PBEsol+DMFT predicts that TaFeIrAl (F-43m) has a Sommerfeld coefficient γ of 39.192 mJ/(mol K²). PBEsol+DMFT gives a (100)-oriented VTaC2 surface (#12) (6.5 Å thick layer) a Sommerfeld coefficient γ of 5.048 mJ/(mol K²). PBEsol+DMFT predicts that V3WCN2 (#44) has a Sommerfeld coefficient γ of 13.440 mJ/(mol K²). PBEsol+DMFT predicts that Al2CoRh3Ni2 (#69) has a Sommerfeld coefficient γ of 47.472 mJ/(mol K²). PBEsol+DMFT predicts that PrNiO2 (P4/mmm) has a Sommerfeld coefficient γ of 23.068 mJ/(mol K²). PBEsol+DMFT predicts that a (100)-oriented Ti2NiAs surface (#11) (9.3 Å thick layer) has a Sommerfeld coefficient γ of 11.352 mJ/(mol K²). PBEsol+DMFT predicts that a (001)-oriented V6W5Mo surface (#71) (6.4 Å thick layer) has a Sommerfeld coefficient γ of 37.58 mJ/(mol K²). When PdTe (P63/mmc) is measured, the Sommerfeld coefficient is 6.3 mJ/(mol K²) (below 10 K, from the heat capacity, on a polycrystal). PBEsol+DMFT gives kotulskite (palladium monotelluride) (PdTe) (-1.2% [1-100] uniaxial strain) a Sommerfeld coefficient γ of 2.484 mJ/(mol K²).